When LaRu3Si2 (P6/mmm) is calculated with DFT (r2SCAN), the K_0 is 183 GPa.
When Y2WN4 (Fd-3m) is calculated with DFT (r2SCAN), the K_0 is 186 GPa.
When Ru6Ag5Zn2Al2Ge3 (P4/mmm) is calculated with DFT (r2SCAN), the K_0 is 160 GPa.
When Sc2Ag3Sn3 (Pmmm) is calculated with DFT (r2SCAN), the K_0 is 81 GPa.
We ran SOGGA on TiRu3C (Pm-3m) and found that its K_0 is 303 GPa.
When La2Ir4AlSn3 (P-4m2) is calculated with DFT (r2SCAN), the K_0 is 138 GPa.
When Co17Ni12 (I-43m) is calculated with DFT (r2SCAN), the K_0 is 206 GPa.
When BaCaPd2O6 (Amm2) is calculated with DFT (PBEsol), the K_0 is 144 GPa.
We ran DFT (r2SCAN) on CaPd4Al3 (R-3m) and found that its K_0 is 87 GPa.
When BaAgCuAlSe4 (I-4) is calculated with r2SCAN+rVV10, the K_0 is 53 GPa.
We ran DFT (PBEsol) on ZrTiZn (P4/nmm) and found that its K_0 is 112 GPa.
We ran r2SCAN+rVV10 on CuInSnSe4 (I-4) and found that its K_0 is 37 GPa.
When Ca2NiIrO6 (P21/c) is calculated with DFT (r2SCAN), the K_0 is 157 GPa.
We ran DFT (r2SCAN) on K2Zr2O5 (Pnna) and found that its K_0 is 89 GPa.
We ran DFT (r2SCAN) on Na2Mg(CO3)2 (R-3) and found that its K_0 is 76 GPa. Experimentally, Na2Mg(CO3)2 (R-3) has a bulk modulus of 71.1 GPa (single crystal, synchrotron single-crystal XRD in a diamond-anvil cell to 13.7 GPa).
When GeSi2O6 (C2) is calculated with DFT (r2SCAN), the K_0 is 42 GPa.
When CuNbO3F (P-1) is calculated with r2SCAN+U, the K_0 is 94 GPa.
When La4Mg3Ag (P4/mmm) is calculated with DFT (r2SCAN), the K_0 is 38 GPa.
We ran DFT (r2SCAN) on HoCu2Ge2 (I4/mmm) and found that its K_0 is 114 GPa.
We ran DFT (r2SCAN) on Au2RuSn (P4/mmm) and found that its K_0 is 170 GPa.
We ran DFT (PBEsol) on ordered InAs0.875Sb0.125 (P-4m2) and found that its K_0 is 54 GPa.
When LaPdGe2Si (I4mm) is calculated with DFT (r2SCAN), the K_0 is 102 GPa.
When ordered Mg0.5Zn0.5TiO3 (R3) is calculated with DFT (r2SCAN), the K_0 is 186 GPa.
We ran DFT (PBEsol) on ordered Sr1.5Ca0.5NBr (Pm) and found that its K_0 is 52 GPa.